Laboratory data

| composition | unit-cell volume, measured |
|---|---|
| PbTe (rocksalt, Fm-3m, 8 atoms per cell, single crystal, 250 K, single-crystal x-ray diffraction) | 268.9 Å³, or 33.61 Å³ per atom |
| Cu2ZnSnS4 (kesterite, I-4, Z = 2, powder, stoichiometric, quenched from 750 C, neutron diffraction) | 320.1 Å³, or 20.01 Å³ per atom |
| NaH3SO5 (Cc, 40 atoms per cell, diffraction) | 433.2 Å³, or 10.83 Å³ per atom |
| RuO2 (rutile, P42/mnm, 6 atoms per cell, Guinier X-ray diffraction) | 62.68 Å³, or 10.45 Å³ per atom |
| Rb2USi4O12 (P-1, 38 atoms per cell, 293 K, diffraction) | 598.7 Å³, or 15.75 Å³ per atom |
| MgH14SO11 (P212121, Z = 4, 2 K, diffraction) | 961.6 Å³, or 8.90 Å³ per atom |
| NdCoO3 (orthorhombic perovskite, Pnma, 20 atoms per cell, 300 K, Pbnm setting, powder X-ray diffraction) | 215.3 Å³, or 10.77 Å³ per atom |
| NaCaB5H16O17 (P-1, 80 atoms per cell, diffraction) | 688.4 Å³, or 8.61 Å³ per atom |
| EuAgSeF (P4/nmm, 8 atoms per cell, 293 K, diffraction) | 159.1 Å³, or 19.89 Å³ per atom |
| ZnCr2O4 (spinel, Fd-3m, 56 atoms per cell, quenched from 1300 C) | 577.6 Å³, or 10.31 Å³ per atom |
| CeAuGe (NdPdSb type, P63mc, Z = 2) | 136.1 Å³, or 22.68 Å³ per atom |
| Rb3CoO2 (Pnma, 24 atoms per cell, diffraction) | 589.2 Å³, or 24.55 Å³ per atom |
| Sb2O3 (Pccn, Z = 4, diffraction) | 330 Å³, or 16.50 Å³ per atom |
| Ba4NaAuO8 (I4/mmm, Z = 2, diffraction) | 543 Å³, or 19.39 Å³ per atom |
| Ag2O (Pn-3m, 6 atoms per cell, diffraction) | 103.8 Å³, or 17.30 Å³ per atom |
| Cs2Mo12Se14 (R-3, hexagonal axes, 84 atoms per cell) | 1984 Å³, or 23.62 Å³ per atom |
| BiOI (PbFCl type, P4/nmm, 6 atoms per cell, 298 K) | 145.9 Å³, or 24.32 Å³ per atom |
| YCo (Cmcm, Z = 4, single-crystal and powder diffraction) | 166.1 Å³, or 20.77 Å³ per atom |
| SrAl12O19 (magnetoplumbite, P63/mmc, Z = 2) | 590.4 Å³, or 9.23 Å³ per atom |
| InBi (P4/nmm, 4 atoms per cell, diffraction) | 119.5 Å³, or 29.88 Å³ per atom |
| AlSiP3 (Pnma, Z = 4, diffraction) | 352.3 Å³, or 17.61 Å³ per atom |
| Sr4Fe4O11 (Cmmm, 38 atoms per cell, diffraction) | 462.6 Å³, or 12.17 Å³ per atom |
| CdTe (F-43m, 8 atoms per cell) | 271.7 Å³, or 33.97 Å³ per atom |
| GaI2 (R3c, hexagonal axes, 108 atoms per cell, diffraction) | 4316 Å³, or 39.97 Å³ per atom |
| Ba4I6O (P63mc, 22 atoms per cell, single crystal, 150 K, single-crystal X-ray diffraction) | 855.5 Å³, or 38.89 Å³ per atom |
| C14H18Cl2N2Pd (P-1, Z = 1, 296 K, diffraction) | 391.1 Å³, or 10.57 Å³ per atom |
| Cr3Si (cubic, Pm-3n, 8 atoms per cell) | 94.82 Å³, or 11.85 Å³ per atom |
| Nb3Os (Pm-3n, Z = 2, experimental value quoted from earlier compilations) | 135.8 Å³, or 16.97 Å³ per atom |
| Ta2VC2 (tetradymite type, R-3m, hexagonal axes, 15 atoms per cell) | 175.1 Å³, or 11.68 Å³ per atom |
| Ba3LaRu2O9 (P63/mmc, Z = 2, powder, 1.5 K, neutron Rietveld) | 460.3 Å³, or 15.34 Å³ per atom |
| AsI3 (rhombohedral molecular, R-3, hexagonal axes, Z = 6, 300 K, hexagonal setting, synchrotron powder XRD) | 963.6 Å³, or 40.15 Å³ per atom |
| Mg3Sb2 (trigonal A-type La2O3 structure, P-3m1, 5 atoms per cell, 298 K) | 130.9 Å³, or 26.18 Å³ per atom |